| compound | symmetry | system | method | remark | result | expt. |
|---|---|---|---|---|---|---|
| HfTa2Nb2C5 | C2/m | (100) surface plane, 10.6 Å thin film | r2SCAN | - | ⟨dNN⟩ 2.123 Å; film thickness measured between the outermost atomic centers 10.00 Å; shortest interatomic distance 1.994 Å | - |
| wurtz-stannite AgCd2GaS4 | - | - | HSE12s | - | calculated VBM–CBM gap 2.36 eV | band gap 2.15 eV (300 K) |
| Zr4C2BiP | P-6m2 | - | r2SCAN | - | L* value 78; a* coordinate in CIELAB color space -1; color parameter b* 14; chroma in the CIE L*a*b* colour space 14 | - |
| KCu4AsS4 | P21 | geometry: r2SCAN | an optimally tuned hybrid with spin-orbit coupling | - | calculated minimum direct band gap 2.52 eV | - |
| BaAu2SiS4 | I222 | - | HSE06+SOC | - | Seebeck coefficient Sa of the undoped material at 900 K -618 μV/K; undoped thermopower at 900 K with ∇T along b 185 μV/K; Seebeck coefficient along c at zero doping and T = 900 K -70 μV/K | - |
| PtBr3 | R-3 | - | r²SCAN+rVV10 shifted to the HSE06 gap | - | calculated E_onset − Eg 0.01 eV; E_onset (direct absorption, α = 10/μm) 1.83 eV; absorption coefficient at 589 nm from direct transitions 28 per μm; theoretical maximum power conversion efficiency of a 0.5 μm thick solar cell from direct absorption 27.4 % | - |
| In2Ga4Sn3 | C2/m | - | r2SCAN | - | bare intraband plasma frequency ħω_p 7.71 eV; minimum unscreened plasma energy over polarizations 6.75 eV; lowest bulk plasmon energy 12.92 eV; plasmonic quality factor −ε1/ε2 at 633 nm 1.6; total solar absorptance of an opaque surface 13 %; visible transmittance T_vis at a film thickness of 10 nm 12 % | - |
| SrAg6Au6 | Immm | - | r2SCAN | - | Ag 4d orbital occupancy per atom 9.9; DOS-weighted average of E − EF over occupied Ag 4d states -4.65 eV; Au 5d orbital occupancy per atom 9.8; DOS-weighted average of E − EF over occupied Au 5d states -4.55 eV | - |
| Nb6W | R-3 | - | r2SCAN | - | elastic stiffness C15 19.7 GPa | - |
| Ca3AsCl3 | Pm-3m | As on the Cl site, growth conditions giving the lowest defect formation energy | r²SCAN+rVV10 with HSE06 band edges | - | defect formation energy of the +2 charge state for EF at the valence band edge 2.43 eV; defect formation energy of the +1 charge state for EF at the valence band edge 1.66 eV; defect formation energy of the 0 charge state for EF at the valence band edge 2.06 eV; defect formation energy of the -1 charge state for EF at the valence band edge 2.88 eV; defect formation energy of the -2 charge state for EF at the valence band edge 4.84 eV | - |
| LaNi2RuGa4 | R-3m | - | r2SCAN | - | Im ε_inter at ħω = 0.5 eV 20; Im ε_inter at ħω = 0.75 eV 27; Im ε_inter at ħω = 1 eV 34; Im ε_inter at ħω = 1.25 eV 23; Im ε_inter at ħω = 1.5 eV 22; Im ε_inter at ħω = 2 eV 17 | - |
| cubic indium(III) oxide | - | complex formed by an In vacancy defect and interstitial H | HSE06 | the host may rearrange around v_In–H_i(+1) | metastable E(0/+) - E_VBM 1.74 eV; metastable E_CBM - E(0/+) 0.86 eV | - |
| Ti4Ge3Si | P21/m | (014) surface plane | r2SCAN | - | work function Φ 4.37 eV | - |
| Mg5Zr7 | Cm | - | r2SCAN | - | G 30.7 GPa; tensile modulus 79.7 GPa; Poisson ratio (ν) 0.30; density 4.60 g/cm³; bulk modulus (K) 66.2 GPa; elastic anisotropy (universal index) 1.3 | - |
| spinel ZFO | - | - | HSE06 | the highest polar mode's | TO phonon frequency at Γ 527 cm-1 | - |
| dimolybdenum carbide | P-31m | dilute solid solution of bismuth | r2SCAN | it replaces Mo | ΔH_sol at saturation 4.98 eV; ΔV 10.0 Å³ per solute atom | - |
| Zn(OH)F | Pnma | electrons | HSE06+SOC | - | highest power factor normalised by the relaxation time at 600 K 7.5 ×10¹⁰ W/(m K² s); highest power factor normalised by the relaxation time at 900 K 14 ×10¹⁰ W/(m K² s) | - |
| C14H10BrF3O4 | P-1 | - | r²SCAN+rVV10 | - | n-type DOS effective mass 11 m₀; effective conduction band density of states (300 K) 8.9e+20 cm⁻³; energy separation between the two lowest conduction bands 0.13 eV; effective mass of holes 16 m₀; DOS effective mass m*_DOS (holes) 8.8 m₀; effective density of states in the valence band at 300 K 6.6e+20 cm⁻³ | - |
| Ti2IrB2 | P4/mbm | - | r2SCAN | metallic, and in good metals electrons carry most of the heat | Pugh ratio (K/G) 1.33; speed of sound (longitudinal) 7.49 km s⁻¹; speed of sound (transverse waves) 4.58 km s⁻¹; Debye sound velocity vD 5.06 km s⁻¹; Debye temperature TD 676 K; amorphous limit of the lattice thermal conductivity 1.9 W/mK | - |
| Ba3RhZn | Pmmn | - | r²SCAN+rVV10 | - | ωp 2.07 eV; root-mean-square Fermi velocity 2.37 ×10⁵ m/s; product of resistivity and mean free path 30.8 ×10⁻¹⁶ Ω m²; minimum plasma frequency 1.77 eV; ħω_p (max) 2.38 eV; ρλ product along the best axis 28.1 ×10⁻¹⁶ Ω m² | - |
| carbonyl diazide | Pnma | - | HSE06 | - | calculated VBM–CBM gap 4.94 eV | - |
| lanthanum trifluoride | P63/mmc | (0001) surface plane | r2SCAN | - | E_vac − E_VBM 8.84 eV | LaF3 (P-3c1): surface ionisation energy 11.7 eV (film, ultraviolet photoemission threshold) |
| NiIr3Co4 | C222 | - | LDA | - | DOS near EF (about ±0.4 eV) 1.542 states/eV per atom; spin polarisation in the vicinity of the Fermi level -13.37 %; maximum local spin moment 1.150 μB | - |
| Ag2Zn3Ga2 | C2/m | - | r2SCAN | - | hyperbolic window width 0.00 eV; mean ε2 over 800–2500 nm (interband only, no Drude term) 54 | - |
| LaPuPd2As2O2 | P4mm | - | HSE06 | - | calculated VBM–CBM gap 0.00 eV | - |
| Hf4Rh3Zn | I4/mmm | - | r2SCAN | - | average Bader volume per Hf atom 14.0 Å³; average Bader volume per Rh atom 22.9 Å³; average Bader volume per Zn atom 16.1 Å³ | - |
| barium monoaluminate | Ama2 | hole-type charge carriers | HSE06+SOC | - | highest power factor normalised by the relaxation time at 600 K 21 ×10¹⁰ W/(m K² s); highest power factor normalised by the relaxation time at 900 K 27 ×10¹⁰ W/(m K² s) | - |
| Ce5C2Cl9 | P-1 | - | r²SCAN+U | - | formation enthalpy -2.25 eV atom⁻¹ | - |
| amorphous Sb57In8Te35 | - | - | r²SCAN with HSE06's shift | a learned potential made the glass | index of refraction at 1550 nm 6.002 | - |
| ScSiTe3 | R-3 | - | r²SCAN+rVV10 | - | density 4.96 g/cm³; energy relative to competing phases -35 meV/atom; E_coh 4.11 eV atom⁻¹ | - |
| FeCrF6 | R-3 | at T = 300 K | r²SCAN+U | - | κL along a in a single 100 nm grain 6.7 W/mK; lattice thermal conductivity along the b axis within a single 100 nm grain 6.7 W/mK; c-axis lattice thermal conductivity of a single 100 nm grain 9.4 W/mK | - |
| P-4m2 InGaAs2(100) [zincblende (110)] on P2/c ScNbO4(110) | - | - | r²SCAN+rVV10 | - | ideal work of separation 0.535 J m-2; minimum interfacial distance 1.91 Å; interfacial dipole 0.899 eV | - |